We ran r2SCANh on BeAl₂SeS₃ (space group Pnma) and found that its calculated min. direct gap is 3.41 eV, its calculated density is 2.87 g/cm³ and its energy above the lowest-energy combination of other phases is 14 meV atom⁻¹.
When an isolated sheet of CdI2-type nickel(IV) oxide (1 layer) is calculated with vdW-DF, the cleaving energy is 0.41 J/m2.
We ran r2SCAN meta-GGA on NbAlAs (space group P4/nmm) and found that its calculated density is 6.20 g/cm³, its cohesive energy is 4.71 eV per atom and its density of states at the Fermi level is 0.426 per eV per atom.
We ran r2SCAN+rVV10 on Ta₂Mo₂O₁₁ (space group R-3m) and found that its largest principal effective mass of holes is 17.18 m0, its energy separation to the next band at the valence band maximum is 0.04 eV and its electron Fermi surface complexity factor is 2.1.
We ran r2SCAN meta-GGA on Mg₂Ga₂O₅ (space group C2/m) and found that its ΔHf is -2.48 eV per atom.
We ran DFT-LDA on B3 aluminium antimonide and found that its atomic volume is 28.4 Å3/atom. Experiment gives AlSb (F-43m) a volume of 28.86 Å³/atom (diffraction).
When an isolated sheet of Zn₃SiSe (space group P3m1) (3 layers) is calculated with rev-vdW-DF2, the cleaving energy is 0.37 J/m2.
We ran DFT-LDA on Pd3Lu (space group Pm-3m) and found that its atomic volume is 15.7 Å3/atom. In the lab, it shows a volume of 16.43 Å³/atom (diffraction).
When CuCdBr₃ (space group Cc) is calculated with r2SCAN+rVV10, the atomic volume is 27.6 Å3/atom.
We ran r2SCAN meta-GGA on RbBiClF6 (space group Cm) and found that its ΔHf is -2.12 eV per atom.
When LiCu₃S₂ (space group R3m) is calculated with HSE06 hybrid DFT, the atomic volume is 14.5 Å3/atom.
When β-MoSi2 (space group P6222) is calculated with r2SCAN meta-GGA, the modulus of rigidity is 164.9 GPa and the Young's modulus of elasticity is 397 GPa. In the lab, MoSi2 (I4/mmm) shows a Young's modulus of 406.9 GPa (ceramic, about 5% porosity, sintered). In the lab, MoSi2 (tetragonal, I4/mmm) shows a shear modulus of 166.5 GPa (sample density 6.041 g/cm3, about 97% dense).
We ran vdW-DF-cx on an isolated sheet of SnSb₂Se₂Te₂ (space group R3m) (2 layers) and found that its cleaving energy is 0.51 J/m2.
When K4ZnP2 (space group R-3m) is calculated with r2SCAN meta-GGA (remark: doubtful: it includes the strain energy of another functional's geometry), the ΔHf is -0.53 eV per atom.
When LiNb₃I₈ (space group P3m1) is calculated with r2SCAN+D4, the atomic volume is 32.1 Å3/atom.
When CsZnSb (space group P6₃/mmc) is calculated with r2SCAN meta-GGA, the atomic volume is 36.6 Å3/atom.
When ZB gallium monoarsenide (-1.2% uniaxial strain along [110]) is calculated with PET-OMAD-S (machine-learned potential) (remark: without LO-TO splitting), the maximum zone-center phonon frequency (no LO-TO splitting) is 259 cm-1. Measurements on unstrained GaAs (F-43m) find a highest zone-centre phonon of 267.5 cm⁻¹ (zone-centre TO phonon).
We ran r2SCAN meta-GGA on Mn₅P₃ (space group Imm2) and found that its largest atomic magnetic moment is 3.78 Bohr magnetons, its spontaneous magnetization is 0.37 T, its magnitude of the spin polarization at the Fermi level is 10 % and its energy advantage of parallel spin alignment over the best alternative arrangement is -216 meV per magnetic atom.
When LaEuO₂Se (space group Cmcm) is calculated with the free ion's multiplets, the effective paramagnetic moment μ_eff of the isolated f-electron ion at room temperature is 3.1 Bohr magnetons.
When Ba₂LaUO₆ (space group Fm-3m) is calculated with r2SCAN+U, the ΔHf is -3.46 eV per atom.
We ran r2SCAN meta-GGA on cubic Laves phase YCo₂ (space group Fd-3m) and found that its largest atomic magnetic moment is 1.47 Bohr magnetons, its spontaneous magnetization is 0.50 T, its magnitude of the spin polarization at the Fermi level is 75 % and its energy advantage of parallel spin alignment over the best alternative arrangement is 35 meV per magnetic atom. When YCo2 (amorphous) is measured, the saturation moment per atom is 1.07 μB (per Co atom, extrapolated to 0 K).
We ran r2SCAN meta-GGA on UBN (space group Cmcm) (no spin) and found that its bulk elastic modulus is 244 GPa.
We ran r2SCAN meta-GGA on NiAs-type iron monoantimonide and found that its calculated density is 7.99 g/cm³, its cohesive energy is 3.52 eV per atom and its density of states at the Fermi level is 0.511 per eV per atom. When FeSb (P63/mmc) is measured, the density is 8.05 g/cm³ (hexagonal, X-ray diffraction).
We ran r2SCAN+rVV10 on SiCH₂Br₂ (space group Cc) and found that its magnetization M is 0.00 μB/atom.
We ran GGA-PBE on NbP (niobium monophosphide) (space group I4₁md) and found that its calculated energy of the lowest unoccupied state relative to the highest occupied state is 0.053 eV.
We ran r2SCAN+rVV10 on BaPO₃F (barium monofluorophosphate) (space group Pnma) and found that its ΔHf is -3.16 eV per atom.
We ran r2SCAN meta-GGA on Lu3SiC (space group Pm-3m) and found that its magnetization M is 0.00 μB/atom.
We ran GGA-PBEsol on InI (indium monoiodide) (space group Cmcm) (at 4 GPa) and found that its harmonic average of the effective mass of holes over crystal directions is 0.099 m0, its G_VRH is 16.84 GPa, its Young's modulus (Voigt–Reuss–Hill average) is 44.54 GPa, its Poisson's ratio (Hill) is 0.323 and its isotropic aggregate VP is 3.122 km s⁻¹.
We ran r2SCAN meta-GGA on InBr (indium monobromide) (space group Fm-3m) and found that its calculated density is 4.44 g/cm³ and its cohesive energy is 2.58 eV per atom. When InBr (orthorhombic, Cmcm) is measured, the density is 4.96 g/cm³ (298 K).
We ran HSE06 hybrid DFT on LiBeAs (space group P4/nmm) and found that its calculated bandgap is 1.56 eV.
We ran r2SCAN+rVV10 on LiGaH₄ (lithium tetrahydrogallate) (space group I-42m) and found that its atomic volume is 10.2 Å3/atom.
When CsVCl₃ (cesium trichlorovanadate(II)) (space group P6₃/mmc) (u: 4.6, double counting: following, kelvin: 600) is calculated with PBEsol+DMFT at 600 K with U = 4.6 eV, the minimum of the magnetic-ion character at the VBM and at the CBM (DMFT, 0 if gapless or if the gap is set by a wide band) is 86 %.